Calculated properties

| Formula | Space group | lab value | Theory | Result |
|---|---|---|---|---|
| Ti5NbGa3 | P63/mcm | - | r²SCAN | magnetisation μ0M 0.12 T; spin polarization ratio at the Fermi level 18 % |
| V6Mn5Si | Immm, No. 71 | - | r²SCAN | magnetisation μ0M 0.048 T; spin polarization ratio at the Fermi level 16 % |
| Co4Pt | Imma, No. 74 | - | r²SCAN | magnetisation μ0M 1.57 T; spin polarization ratio at the Fermi level -59 % |
| Li4Co3OF11 | P1, No. 1 | - | r²SCAN+U | magnetisation μ0M 0.24 T |
| EuClF | P4/nmm, No. 129 | - | r²SCAN | magnetisation μ0M 1.40 T |
| CaCu3Ga2Sb2O12 | Pn-3 | - | r²SCAN+U | magnetisation μ0M 0.17 T |
| BaSr2MnBr8 | P2/m, No. 10 | - | r²SCAN+U+rVV10 | magnetisation μ0M 0.14 T |
| Mn2Pt8P | P4/mmm, No. 123 | - | r²SCAN | magnetisation μ0M 0.68 T; spin polarization ratio at the Fermi level 4 % |
| Sr2InIrO6 | Fm-3m, No. 225 | - | r²SCAN | magnetisation μ0M 0.18 T; spin polarization ratio at the Fermi level -100 % |
| Li3Nb6O11 | P-3m1, No. 164 | - | r²SCAN | magnetisation μ0M 0.15 T; spin polarization ratio at the Fermi level -95 % |
| NaCrPaS4 | Imma, No. 74 | - | r²SCAN | magnetisation μ0M 0.29 T; spin polarization ratio at the Fermi level 100 % |
| Tl2Cd3PuF12 | R-3m, No. 166 | - | r²SCAN+U | magnetisation μ0M 0.12 T |
| CaRhSbO6 | P-31c | - | r²SCAN | magnetisation μ0M 0.20 T; spin polarization ratio at the Fermi level -100 % |
| K3LiHg2F9 | P-3m1, No. 164 | - | r²SCAN | magnetisation μ0M 0.050 T; spin polarization ratio at the Fermi level -99 % |
| Ni8P | I4/mmm, No. 139 | - | r²SCAN | magnetisation μ0M 0.50 T; spin polarization ratio at the Fermi level -48 % |
| Na2PuSnTe4 | P2/m | - | r²SCAN+rVV10 | magnetisation μ0M 0.005 T; spin polarization ratio at the Fermi level -10 % |
| EuCd2I6 | R-3m, No. 166 | - | r²SCAN+rVV10 | magnetisation μ0M 0.24 T |
| ScMnCo | Imma, No. 74 | - | r²SCAN | magnetisation μ0M 0.94 T; spin polarization ratio at the Fermi level -26 % |
| WFe4Ru | F-43m | - | r²SCAN | magnetisation μ0M 1.54 T; spin polarization ratio at the Fermi level -51 % |
| MgVAs2O7 | P21/c | - | r²SCAN+U | magnetisation μ0M 0.083 T |
| TlZnPuS3 | Cmcm | - | r²SCAN+rVV10 | magnetisation μ0M 0.39 T |
| Ce3AmV4O16 | P-4m2, No. 115 | - | r²SCAN+U | magnetisation μ0M 0.30 T; spin polarization ratio at the Fermi level 100 % |
| CaTiF5 | P21/c | - | r²SCAN+U | magnetisation μ0M 0.11 T |
| Ra2AmNbO6 | Fm-3m, No. 225 | - | r²SCAN | magnetisation μ0M 0.43 T |
| Ba4ZnNb3O12 | Im-3m | - | r²SCAN | magnetisation μ0M 0.042 T; spin polarization ratio at the Fermi level 82 % |
| VNi12Si3 | P4/mmm, No. 123 | - | r²SCAN | magnetisation μ0M 0.006 T; spin polarization ratio at the Fermi level 20 % |
| K2NaThF8 | Pmmm, No. 47 | - | r²SCAN | magnetisation μ0M 0.059 T |
| NH4V3O7 | P-1, No. 2 | - | r²SCAN+U+rVV10 | magnetisation μ0M 0.16 T |
| Ag5CrBr8 | Cmmm | - | r²SCAN+U+rVV10 | magnetisation μ0M 0.096 T |
| YFe3 | P63/mmc, No. 194 | YFe3 (R-3m): net moment = 1.22 μB/atom (at a low temperature) | r²SCAN | magnetisation μ0M 1.20 T; spin polarization ratio at the Fermi level -52 % |
| FrAmO2(NO3)3 | R-3c | - | r²SCAN | magnetisation μ0M 0.13 T |